{"compound": "O6RuTaZn", "space_group": "P42nm", "method": "DFT (r2SCAN)", "magnitude of the spin contribution to the ruthenium magnetic moment in the presence of SOC [Bohr magnetons]": 1.52}
{"compound": "P41212 Ti5Si4(101)/R-3c AlF3(01-12) stack", "method": "r²SCAN+rVV10", "closest atomic contact across the interface [Å]": 2.01, "interface dipole barrier [eV]": -1.28}
{"compound": "AlAs2In4P3", "space_group": "I-4m2", "method": "MACE-MPA-0 (machine-learned potential)", "remark": "without LO-TO splitting", "highest Γ-point phonon frequency [1/cm]": 326}
{"compound": "Ca3GeN3", "space_group": "R-3", "method": "DFT (r2SCAN)", "dimensionless Fröhlich coupling strength for electrons": 1.38, "polaron binding energy for electrons [meV]": 88, "effective mass of the electron polaron [m_0]": 1.1, "hole Fröhlich parameter α_h": 1.91, "stabilisation energy of the hole polaron [meV]": 124, "m* (hole polaron) [m_0]": 2.2}
{"compound": "Pd2S", "space_group": "Immm", "method": "r²SCAN+rVV10", "volume per atom [Å3/atom]": 15.5}
{"compound": "B in place of Si at the interface of PdSi(001) on Si(111)", "system": "1.3×10¹⁴ per cm²", "method": "DFT (r2SCAN)", "remark": "the Fermi level reaches a band edge; an idealized interface; this method failed its lab check", "electron barrier change due to interface doping, Φ_Bn(doped) − Φ_Bn(clean) [eV]": 0.22}
{"compound": "amorphous Si54Y40B6 oxide", "method": "r²SCAN+rVV10", "remark": "a learned potential made the glass", "ion-clamped dielectric constant": 2.90, "static dielectric constant (electronic + ionic)": 9.59}
{"compound": "CIn2Y6(111)", "space_group": "Fm-3m", "system": "16.8 Å thick layer", "method": "HISS", "density of states within about 0.2 eV of the Fermi energy [states/eV per atom]": 0.586}
{"compound": "spinel Ga2O4Zn", "system": "Mg atom occupying a Ga lattice site (MgGa), at the defect's most favorable μ limit", "method": "r²SCAN with HSE06 band edges", "remark": "further charges may be stable", "formation energy (charge 0, Fermi level at VBM) [eV]": 1.76, "formation energy (charge -1, Fermi level at VBM) [eV]": 2.71}
{"compound": "C6H10O5", "space_group": "C2", "method": "r²SCAN+rVV10", "m_h* (5° from a) [m_0]": 2.0, "hole effective mass at 5° from the c* axis [m_0]": 2.7, "m_h* along b [m_0]": 13}
{"compound": "NiO16Pt12", "space_group": "P-1", "method": "r²SCAN+U", "resistivity–mean free path product along the worst axis [×10⁻¹⁶ Ω m²]": 35.5, "transport spin polarization P_t [%]": 1}
{"compound": "Cr5Si3", "space_group": "P63/mcm", "method": "DFT (PBEsol)", "volume per atom [Å3/atom]": 11.7, "measured": "Cr5Si3 (I4/mcm): volume 12.18 Å³/atom (diffraction)"}
{"compound": "CaTiPt", "space_group": "P4/nmm", "method": "DFT (r2SCAN)", "unscreened Drude plasma energy [eV]": 3.41, "smallest eigenvalue of the unscreened plasma frequency tensor [eV]": 1.96, "lowest volume plasmon energy E_p [eV]": 11.84, "−ε′/ε″ (633 nm)": 0.05, "solar absorptance of an opaque sample [%]": 53, "T_vis of a 10 nm film [%]": 39}
{"compound": "Cu2NiO2", "space_group": "P-3m1", "method": "PBEsol+DMFT", "long-time d-shell moment in the paramagnet (maximum over sites) [Bohr magnetons]": 1.726, "largest instantaneous d-shell magnetic moment [Bohr magnetons]": 1.823}
{"compound": "YScCr2B8", "space_group": "P2/m", "method": "DFT (r2SCAN)", "Y-4d N(E_F) per eV per Y atom": 0.076, "Sc-3d N(E_F) per eV per Sc atom": 0.096, "Cr-3d N(E_F) per eV per Cr atom": 0.10, "B-2p N(E_F) per eV per B atom": 0.012}
{"compound": "IrNi4Sc5(110)", "space_group": "P4/mmm", "system": "8.8 Å thick layer", "method": "r²SCAN+rVV10", "surface formation energy [J m-2]": 1.73}
{"compound": "BaP2Pd4", "space_group": "P42/mnm", "method": "DFT (r2SCAN)", "hyperbolic window width [eV]": 0.00, "average imaginary part of the interband relative permittivity (800–2500 nm)": 31}
{"compound": "MnCr7", "space_group": "I4/mmm", "method": "DFT (r2SCAN)", "remark": "doubtful; without LO-TO splitting", "highest Γ-point phonon frequency [1/cm]": 291}
{"compound": "Ba2Ca3Sn4", "space_group": "P21/c", "method": "DFT (r2SCAN)", "average Bader volume of Ba [Å³]": 31.1, "average Bader volume of Ca [Å³]": 16.8, "average Bader volume of Sn [Å³]": 50.3}
{"compound": "Cd3Mg2S4Se", "space_group": "R3m", "method": "hybrid DFT (HSE06)", "lowest optical phonon frequency at Γ (imaginary shown as negative) [1/cm]": 29.38}
{"compound": "Y2GaSi2", "space_group": "Immm", "method": "DFT (r2SCAN)", "computed VBM–CBM gap [eV]": 0.00}
{"compound": "Ca2S5ZnZr", "space_group": "Cmc21", "method": "DFT (r2SCAN)", "Zn–S nearest-neighbor distance [Å]": 2.25, "Zr–S nearest-neighbor distance [Å]": 2.50, "Ca–S nearest-neighbor distance [Å]": 2.82}
{"compound": "Ba3Bi4In2", "system": "(010) surface slab, ~7 Å thick, indexed on the ordered crystal's axes, outermost In replaced by Al", "method": "DFT (r2SCAN)", "computed E_g (direct) [eV]": 0.443}
{"compound": "Ga7S10", "space_group": "R32", "method": "DFT (r2SCAN)", "per-axis rms displacement of Ga atoms from equilibrium at 0 K [Å]": 0.044, "per-axis rms displacement of S atoms from equilibrium at 0 K [Å]": 0.053}
{"compound": "zinc-blende GaAs", "space_group": "F-43m", "system": "B on Ga's site next to Be on Ga's site", "method": "DFT (r2SCAN)", "binding energy (positive = bound) for B_Ga^{0} + Be_Ga^{-} -> (B_Ga-Be_Ga)^{-} [eV]": -0.04}
{"compound": "R3m BaTiO3(11-20) on P21/c SrNb2O6(010)", "method": "r²SCAN+rVV10 with HSE06 band edges", "VBO (BaTiO3 relative to SrNb2O6) [eV]": 0.43, "CBO (BaTiO3 relative to SrNb2O6) [eV]": -0.42}
{"compound": "Ce2Cs2SSe3", "space_group": "P3m1", "method": "r²SCAN+rVV10", "E above hull [meV per atom]": 2, "atomisation energy per atom [eV atom⁻¹]": 4.73, "mass density [g/cc]": 4.98}
{"compound": "GeS2", "space_group": "I-42d", "system": "(001)-plane biaxial strain: +3%", "method": "hybrid DFT (HSE06)", "lowest optical phonon frequency at Γ (imaginary shown as negative) [1/cm]": 95.22}
{"compound": "Rb2MoCl6", "space_group": "R-3m", "method": "r²SCAN+U+rVV10", "energy offset ΔE to the next same-spin valence band [eV]": 0.00}
{"compound": "Cs2O9V4", "space_group": "I-42d", "method": "r²SCAN+U", "Cs 5p electron count per atom (filled states)": 6.0, "barycentre of the filled part of the Cs 5p band referenced to the valence band edge E_v [eV]": -7.99, "V 3d electron count per atom (filled states)": 3.0, "barycentre of the filled part of the V 3d band referenced to the valence band edge E_v [eV]": -3.42, "O 2p electron count per atom (filled states)": 4.9, "barycentre of the filled part of the O 2p band referenced to the valence band edge E_v [eV]": -3.88}
{"compound": "Ge2P6Sr5", "space_group": "Pbam", "method": "r²SCAN+rVV10", "E above hull [meV per atom]": 48, "atomisation energy per atom [eV atom⁻¹]": 4.02, "mass density [g/cc]": 3.88}
{"compound": "Mg2SnGeN4", "space_group": "Pmn21", "system": "Ge vacancy, in equilibrium with the phases into which the crystal would decompose", "method": "r²SCAN with HSE06 band edges", "formation energy (charge +4, Fermi level at VBM) [eV]": 2.07, "formation energy (charge +3, Fermi level at VBM) [eV]": 2.14, "formation energy (charge +2, Fermi level at VBM) [eV]": 2.51, "formation energy (charge +1, Fermi level at VBM) [eV]": 3.93, "formation energy (charge 0, Fermi level at VBM) [eV]": 5.67, "formation energy (charge -1, Fermi level at VBM) [eV]": 8.47}